Computed values

| Crystal | Symmetry | System | Method | Remark | Result | measured |
|---|---|---|---|---|---|---|
| Ca2Au6Sn | P-3m1 | - | r²SCAN | - | modulus of rigidity (G) 15.9 GPa; Young's modulus 44.9 GPa; Poisson's ratio (μ) 0.41; density 11.8 g/cm³; bulk modulus 87.1 GPa; universal anisotropy factor AU 3.9 | - |
| hexagonal Zr3Hf2Sc | P-62m | - | r²SCAN | - | CIELAB lightness L* 82; CIELAB a* (+ red, − green) -1; CIELAB b* 3; C* value in CIELAB color space 3 | - |
| tetragonal AlKMg2Te4 | I-42m | - | GW (G0W0@r2SCAN) | - | computed direct gap Eg,dir 3.259 eV | - |
| triclinic N3H10PO2S | P-1 | - | r2SCAN + spin-orbit coupling | - | SOC-induced valence-band spin splitting 0.00 meV; valence-band spin-splitting coefficient α 0.00 eV Å; conduction band spin-splitting energy 0.00 meV; CB spin-splitting coefficient α 0.00 eV Å | - |
| tetragonal Pt4Mo5 | I4/mmm | - | r²SCAN | - | bare conduction-electron plasma energy Ep 4.31 eV; lowest unscreened intraband plasma energy over electric-field directions 4.21 eV; lowest volume plasmon energy Ep 13.09 eV; plasmonic quality factor −ε1/ε2 at 633 nm 0.20; solar-weighted absorptance of an optically thick sample 30 %; luminous transmittance T_lum for a 10 nm thin film 13 % | - |
| Cu4AlInS6 | Cm | +2% uniaxial strain along [001], other dimensions held | CHGNet 0.3.0 (machine-learned potential) | - | elastic strain energy 2.232 meV per atom; uniaxial stress σ (positive in tension) 1.827 GPa | - |
| Co2Ni8Rh | C2/m | - | r²SCAN | metallic, and in good metals electrons carry most of the heat | Pugh's ratio B/G 2.16; longitudinal sound velocity vL 6.15 km/s; transverse speed of sound 3.29 km/s; average sound velocity 3.68 km/s; TD 493 K; lower limit of lattice thermal conductivity 1.4 W/mK | - |
| ZrPd5Ga | P4/mmm | - | PBEsol | - | V/N 16 Å³ per atom | - |
| trigonal SnBa3Sb2O9 | P-3m1 | - | r²SCAN | - | formation energy -2.3 eV per atom | - |
| rhombohedral Ga3Zn2Mg | R-3m | - | r²SCAN | - | 450 nm reflectance 83 %; 550 nm reflectance 85 %; 633 nm reflectance 85 %; 650 nm reflectance 85 % | - |
| monoclinic Cd2P3Cl | C2/c | - | HSE06 | - | computed energy gap 1.9 eV | band gap 1.87 eV (powder) |
| tetragonal Ga2AsP(100) [zincblende (110)]/orthorhombic Ca3SiO(100) junction | - | - | r2SCAN+rVV10 with HSE06 band edges | - | valence band discontinuity ΔEv (positive if higher in Ga2AsP) -0.61 eV; conduction band discontinuity ΔEc (positive if higher in Ga2AsP) 0.60 eV | - |